DFT results

Li2BaCaAs2 in #164 was studied in PBEsol (remark: doubtful), where its total (electronic + ionic) dielectric constant equals 27.2.

Within r2SCAN, Zr2CuZn3 in #194 is found to have a shortest Cu–Zn distance of 2.57 angstrom and a shortest Zr–Zn distance of 3.00 angstrom.

ScAuSe2 in #164 was studied in r2SCAN, where its mh* (harmonic average over directions) equals 0.237 m0.

Within r2SCAN, SrZnGe2O6 in #148 is found to have an elastic stiffness constant C13 of 35.50 GPa, an elastic stiffness constant C33 of 189.8 GPa, an elastic stiffness constant C44 of 26.69 GPa, a Poisson's ratio (Hill) of 0.295, a polycrystalline longitudinal elastic wave velocity vl of 6.221 km s⁻¹ and a vt (polycrystal) of 3.357 km s⁻¹.

Within r²SCAN+rVV10, Y8GeTe3S3 in #166 is found to have a second-order elastic constant C11 of 130 GPa, a second-order elastic constant C12 of 36.8 GPa, a second-order elastic constant C13 of 49.2 GPa, a second-order elastic constant C33 of 111 GPa, a second-order elastic constant C44 of 52.7 GPa and a second-order elastic constant C14 of -18.3 GPa.

Ba2Au7Sb in #115 was studied in r2SCAN, where its 5d-projected local density of states at the Fermi level per eV per barium atom equals 0.29, its 5d-projected local density of states at the Fermi level per eV per gold atom equals 0.069, its 5s-projected local density of states at the Fermi level per eV per antimony atom equals 0.028 and its 5p-projected local density of states at the Fermi level per eV per antimony atom equals 0.63.

Cr on the Pd site in PdGeO4 in #12 was studied in r²SCAN+rVV10 with HSE06 band edges, where its free-to-bound emission linewidth at 300 K (hole capture in charge state -1) equals 0.40 eV.

La2RhCuC in #123 (constrained to the La2RhAuC lattice) was studied in r2SCAN, where its mean distance to the closest neighbouring atom equals 2.507 angstrom and its average nearest-neighbor distance at the 8-coordinate Cu site equals 3.305 angstrom.

Within WC, chalcopyrite magnesium silicon arsenide is found to have a calculated minimum direct energy gap of 1.120 eV. When it is measured, the band gap is 1.83 eV.

Within r2SCAN, the (10-10) surface of SrPt3Al2 in P6/mmm (ending in Al over 2 Pt) is found to have a work function Φ of 4.25 eV.

A sheet of SnZnS2 (two layers, turned 180°, S over a hollow) was studied in r2SCAN (remark: doubtful), where its work function Φ equals 3.26 eV.

Mo3Ga8 in #12 was studied in r2SCAN, where its mean Bader effective charge QB of Mo equals 0.09 e and its mean Bader effective charge QB of Ga equals -0.03 e.

Si substituting for Se (site 2 of 3) in ZrSe3 in P21/m (1 in 24) was studied in r2SCAN (remark: doubtful: it includes the strain energy of another functional's geometry), where its substitution energy equals 1.98 eV.

ordered PtHg0.25Zn0.75 in #123 was studied in phonons alone in PBEsol, at 300 K, with spin-orbit coupling, where its ρph(300 K) with SOC equals 4.60 micro-ohm cm and its conduction-electron mean free path at 300 K with spin-orbit effects included equals 28.1 nm.

YNb2N4 in #63 was studied in r2SCAN, where its λ at the reflectance dip equals 740 nm and its dip reflectivity R_dip equals 31 %.

Within r2SCAN, Y2Cu12Al5 in #166 is found to have an EFG tensor eigenvalue Vzz for Y of 1.53 ×10²¹ V/m² and a quadrupole asymmetry parameter for yttrium of 0.00.